Computed values

compound; symmetry; system; functional; remark; result; measured
Pt2IrZn; Cmmm; -; HSE06; -; volume per atom 14 Å^3/atom; -
Ba3Fe2O6; I4/mmm; (103) surface, ending in Ba over O; r2SCAN+U; -; magnetization integrated within the sphere around each topmost Fe atom 3.61 Bohr magnetons; -
ScGa2AlN4; R-3m; -; PET-MAD-S 1.6 (machine-learned potential); -; lowest Γ-point phonon frequency excluding acoustic modes (imaginary reported as negative) 107.4 1/cm; -
Ca2ZnWN4; Pmn21; -; r²SCAN; elastically unstable; "stiffness coefficient c44 52.8 GPa; stiffness coefficient c55 39.0 GPa; stiffness coefficient c66 -7.2 GPa"; -
Mg3ZnGa4; P-1; -; vdW-DF2; -; N(E) within ~0.4 eV of E_F 0.358 states/eV per atom; -
Ti2Co3Ga; P-3m1; (10-10)-oriented surface, top layer TiCo2Ga, then Ti2Co2; r²SCAN; -; mean tensile surface stress (τ_11 + τ_22)/2 1.9 N/m; -
rock-salt NaF; Fm-3m; +1.6% biaxial strain in the (001) plane, other dimensions held; GW (G0W0 from LDA); -; calculated band-gap energy 10.9 eV; unstrained NaF (Fm-3m): band gap = 11.5 eV
K2CaSi2O5(CO3); P6322; at 300 K; r²SCAN; -; volumetric specific heat at constant volume 2.01 MJ/(m³ K); -